{"formula": "ZrIrCu", "sg": "Cmcm", "xc": "r²SCAN", "formation energy [eV/atom]": -0.65}
{"formula": "ordered BaTa₀.₅Nb₀.₅O₃", "sg": "Fm3̄m, No. 225", "xc": "r²SCAN+rVV10", "formation energy [eV/atom]": -3.21}
{"formula": "cadmium nickel oxide Cd₂Ni₃O₈", "sg": "C2/m, No. 12", "xc": "r²SCAN+U+rVV10", "formation energy [eV/atom]": -0.94}
{"formula": "Pd₀.₁₃₃Zn₀.₈₆₇S", "sg": "F4̄3m, No. 216", "case": "random-alloy phase", "xc": "r²SCAN", "formation energy [eV/atom]": -0.82}
{"formula": "SeO2", "sg": "P21", "xc": "r²SCAN+D3(BJ)", "formation energy [eV/atom]": -0.72, "experiment": "SeO2 (P42/mbc): formation enthalpy -230 kJ/mol (298 K)"}
{"formula": "Y2SiO5", "sg": "Pnma", "xc": "r²SCAN", "formation energy [eV/atom]": -3.58, "experiment": "Y2SiO5 (C2/c): formation enthalpy -2868 kJ/mol (high-temperature drop solution calorimetry)"}
{"formula": "ordered InSe₀.₇₅S₀.₂₅", "sg": "Pm, No. 6", "xc": "SCAN+rVV10", "remark": "doubtful: it includes the strain energy of another functional's geometry", "formation energy [eV/atom]": -0.63}
{"formula": "Sc₂Si₅Sb₃", "sg": "P2₁/m, No. 11", "xc": "r²SCAN+rVV10", "formation energy [eV/atom]": -0.35}
{"formula": "Y-Hf-Ag compound YHfAg₄", "sg": "P4/mmm, No. 123", "xc": "r²SCAN", "formation energy [eV/atom]": -0.14}
{"formula": "barium antimonide Ba₂Sb", "sg": "I4/mmm, No. 139", "xc": "r²SCAN+rVV10", "formation energy [eV/atom]": -1.10}
{"formula": "InZr₂C MAX phase", "sg": "P6₃/mmc, No. 194", "xc": "r²SCAN", "formation energy [eV/atom]": -0.83}
{"formula": "CaSbF₆", "sg": "R3̄, No. 148", "xc": "r²SCAN", "formation energy [eV/atom]": -3.01}
{"formula": "TlInP2Se6", "sg": "P-1", "xc": "RPBE", "remark": "it relaxed far from the starting structure", "formation energy [eV/atom]": -0.28}
{"formula": "Tl2Pu2HfSe6", "sg": "C2/m", "xc": "r²SCAN+rVV10", "formation energy [eV/atom]": -1.41}
{"formula": "ordered TaZrInAl₀.₅Ga₀.₅", "sg": "P4mm, No. 99", "case": "1/1 superlattice", "xc": "r²SCAN", "formation energy [eV/atom]": -0.25}
{"formula": "ordered Sb₂PTe₀.₅S₁.₅", "sg": "Cm, No. 8", "xc": "r²SCAN+D4", "remark": "doubtful: it includes the strain energy of another functional's geometry", "formation energy [eV/atom]": -0.17}